Calculated properties

| compound | symmetry | case | functional | remark | result | experimental value |
|---|---|---|---|---|---|---|
| orthorhombic Zn3CuY2 | Pmm2 | - | r2SCAN | - | spectral reflectance R(λ) at 450 nm 38 %; spectral reflectance R(λ) at 550 nm 67 %; spectral reflectance R(λ) at 633 nm 71 %; spectral reflectance R(λ) at 650 nm 72 % | - |
| cubic CoFe2Ge | F-43m | +2% biaxial (110) strain at constant perpendicular cell length | PBEsol | - | mean NN distance 2.454 angstrom; shortest Co–X distance (X in the first shell) 2.453 angstrom; longest Co–X distance (X = first-shell neighbor) 2.490 angstrom | - |
| (1 0 3)-oriented tetragonal NiMnLaGe2 surface | I-4m2 | terminated by half a layer of Mn, with Ge beneath | r2SCAN | - | workfunction 3.63 eV | - |
| tetragonal ScAgSe2 | I4_1/amd | - | r2SCAN | - | net magnetization 0.00 μ_B/atom | - |
| rhombohedral MgTe | R-3m | - | rMGGAC | - | computed E_g (direct) 3.469 eV | MgTe (F-43m): band gap = 3.67 eV (2 K) |
| triclinic Ca3Mg2FeC6O18 | P-1 | - | r2SCAN+U | - | slope of E_g versus pressure -16.3 meV/GPa; computed volume deformation potential of the band gap a_V 1.54 eV; logarithmic volume derivative of the magnetic moment 0.01; bulk modulus of elasticity 94.7 GPa | - |
| CuBS2 | I-42d | Cr on Cu's site | DD-RSH-CAM | - | (+1/0) thermodynamic transition level above the valence band edge 1.60 eV; (+1/0) thermodynamic transition level below the conduction band edge 1.52 eV | - |
| orthorhombic Al4AgPt2Ir | Pmmm | - | MACE-MPA-0 (machine-learned potential) | - | lowest optical phonon frequency at Γ (imaginary shown as negative) 13.23 1/cm | - |
| Cu4CdZnGe2O8 | P1 | - | r2SCAN | - | modulus of rigidity 31 GPa; Young modulus 84 GPa | - |
| orthorhombic AlFeMn2 | Pmmm | - | r2SCAN | - | density of states at the Fermi level 0.49 per eV per atom | - |
| rhombohedral TlRb4H5 | R-3m | - | vdW-DF2 | - | electron effective mass 0.75 m_0 | - |
| (0 1 0)-oriented orthorhombic RhNdSi2 surface | Cmcm | Nd-terminated, with Si beneath | r2SCAN | - | workfunction 2.32 eV | - |
| HfCo6Ge6 | P6/mmm | -0.8% biaxial strain in the (10-10) plane | PET-MAD-S 1.6 (machine-learned potential) | - | strain-induced change in total energy 2.044 meV atom⁻¹; mean in-plane stress σ_∥ (positive = tensile) -3.260 GPa | - |
| monoclinic ordered Sr0.5Ca0.5O2 | C2/m | - | r2SCANh | - | heat of formation -2.06 eV per atom | - |
| w-BN | P6_3mc | -2.4% [11-20] uniaxial strain | r2SCAN | - | cell volume per atom 5.8 Å³/atom | unstrained BN (F-43m): volume = 5.91 Å³/atom (diffraction) |
| Cu2Sb-type AlMnGe | P4/nmm | - | r2SCAN+rVV10 | - | DOS within ~0.2 eV of E_F 0.319 states/eV per atom; spin polarization ratio near the Fermi energy 46.73 %; largest atomic spin magnetic moment 2.576 Bohr magnetons | ordered moment = 1.7 μB (Cu2Sb type, for Mn, M(I) site) |
| MgNbRhIr | F-43m | - | r2SCAN | - | real part of the relative permittivity at 633 nm 3.9; absorptive part ε_2 of the complex permittivity for 633 nm light 21 | - |
| tetragonal ordered PbTe0.8Se0.2 | I4/mmm | - | r2SCAN+rVV10 | - | cell volume per atom 33.2 Å³/atom | - |
| orthorhombic CaCsI3 | - | without spin polarization | r2SCAN+rVV10 | - | ρ 4.28 g/cc; E_coh per atom 3.33 eV per atom | CaCsI3 (Pnma): density = 4.1 g/cm³ (single crystal) |
| γ-CaP2O6 | - | - | r2SCAN | - | shortest P–O distance 1.48 angstrom; shortest Ca–O distance 2.30 angstrom | - |
| monoclinic TaAgCa2O6 | P2_1/m | - | r2SCAN | - | cell volume per atom 12.9 Å³/atom | - |
| orthorhombic SnMgBaS4 | Fdd2 | - | r2SCAN+rVV10 | - | E above hull 15 meV atom⁻¹; E_coh per atom 4.28 eV per atom; ρ 3.55 g/cc; SOC-corrected formation energy -1.450 eV per atom | - |
| tetragonal SnMgP2 | I-42d | native P interstitial (P_i) | r2SCAN with HSE06 band edges | further charges may be stable | unpaired-spin count for q = +3 0.00; unpaired-spin count for q = +1 0.00; unpaired-spin count for q = 0 1; unpaired-spin count for q = -1 0.00 | - |
| hexagonal Bi2RhLa6 | P-62m | - | r2SCAN+rVV10 | - | per-atom electron population of the occupied La(5d) states 2.2; band center ε_5d − E_F of occupied La states -1.60 eV; per-atom electron population of the occupied La(4f) states 0.1; band center ε_4f − E_F of occupied La states -1.41 eV; per-atom electron population of the occupied Rh(4d) states 8.3; band center ε_4d − E_F of occupied Rh states -2.54 eV | - |
| (0 0 1)-oriented orthorhombic MnTiGe2 surface | Pbam | - | r2SCAN | - | γ_surf 1.20 J m-2 | - |
| rhombohedral HfAc2SrO6 | R3 | - | r2SCAN | - | electron density-of-states effective mass 0.41 m_0; electron effective density of states (Nc) at 300 K 6.5e+18 per cm³; energy separation to the next conduction band 1.26 eV; m_h* 3.5 m_0; m_dh* 10 m_0; effective density of states for holes at T = 300 K 8.1e+20 per cm³ | - |
| tetragonal IrRh2Y3 | P4/mmm | - | r2SCAN | - | real part of the relative permittivity at 633 nm -6.5; absorptive part ε_2 of the complex permittivity for 633 nm light 9.5 | - |
| amorphous SiO2 | - | As substituting for Si (As_Si) | HSE06 | this method failed its lab check; a learned potential made the glass; HSE06 spreads holes too much in silica | standard deviation over sites of the +1/0 transition level above the valence band edge 0.28 eV; standard deviation over sites of the 0/-1 transition level above the valence band edge 0.06 eV; standard deviation over sites of the +1/-1 transition level above the valence band edge 0.13 eV | - |
| MgPtAl5 | P4/mmm | - | LDA | - | heat of formation -0.36 eV per atom | - |
| hexagonal MgLa4Si3O13 | P6_3 | - | r2SCAN | - | shortest Si–O distance 1.62 angstrom; shortest Mg–O distance 2.17 angstrom; shortest La–O distance 2.32 angstrom | - |
| amorphous Si55H45 at 2.042 g/cm³ | - | - | r2SCAN+rVV10 | a learned potential made the glass; this method failed its lab check; its conductivities tend to be low | 100 K thermal conductivity by the Allen-Feldman (AF) method 0.329 W/m-K; 150 K thermal conductivity by the Allen-Feldman (AF) method 0.415 W/m-K; 200 K thermal conductivity by the Allen-Feldman (AF) method 0.473 W/m-K; 250 K thermal conductivity by the Allen-Feldman (AF) method 0.514 W/m-K; 400 K thermal conductivity by the Allen-Feldman (AF) method 0.579 W/m-K; 500 K thermal conductivity by the Allen-Feldman (AF) method 0.599 W/m-K | - |
| vysotskite (PdS) | P4_2/m | - | HSE06 | - | computed smallest direct band-gap energy E_g,dir 1.06 eV; computed E_gap with SO coupling 0.86 eV; computed minimum direct band gap with spin-orbit coupling 1.07 eV | band gap = 1.6 eV (approximate, n-type) |